First-principles data

PBE gives BLiO<sub>4</sub>Si (Pc) a calculated min. direct gap of 6.32 eV.

r²SCAN predicts that Ba<sub>2</sub>O<sub>3</sub>Tl<sub>2</sub> (I2<sub>1</sub>3) has a proportion of the expansion from positive-γ modes canceled by negative-γ modes at 300 K in r²SCAN of 0.0 %.

PBEsol predicts that AsIn<sub>2</sub>P (R-3m) has a mean atomic volume of 21.4 Å3/atom.

PBE predicts that HCdOCl (P63mc) has a calculated bandgap energy of 2.47 eV.

r²SCAN gives Cs3TlF6 (P21/c) a magnetization M of 0.00 Bohr magnetons per atom.

PBE gives rock-salt HfN (Fm-3m) (+2.4% biaxial strain in the (110) plane) a near-Fermi-level density of states (DOS, window half-width ≈ 0.2 eV) of 0.312 states/eV per atom, a mean magnitude of the group velocity on the Fermi surface of 10.45 10⁵ m/s, a Drude plasma energy ħω_p averaged over directions of 8.822 eV, an orientationally averaged ρλ figure of merit of 7.008 10⁻¹⁶ Ω m², a strain energy per atom of 20.22 meV atom⁻¹ and a direction-averaged in-plane stress σ<sub>ip</sub> (positive for tension) of 11.17 GPa. Experiment gives HfN (Fm-3m) a plasma energy of 7.3 eV (film, 295 K, Drude-Lorentz fit to published optical spectra).

PBE+D3 gives AlAs (+0.8% [001] uniaxial strain) a lowest optical phonon frequency at Γ (imaginary shown as negative) of 349.7 cm^-1.

r²SCAN gives Ir<sub>2</sub>MgSn<sub>2</sub>Ti<sub>2</sub> (I-42d) a mean atomic volume of 17.7 Å3/atom.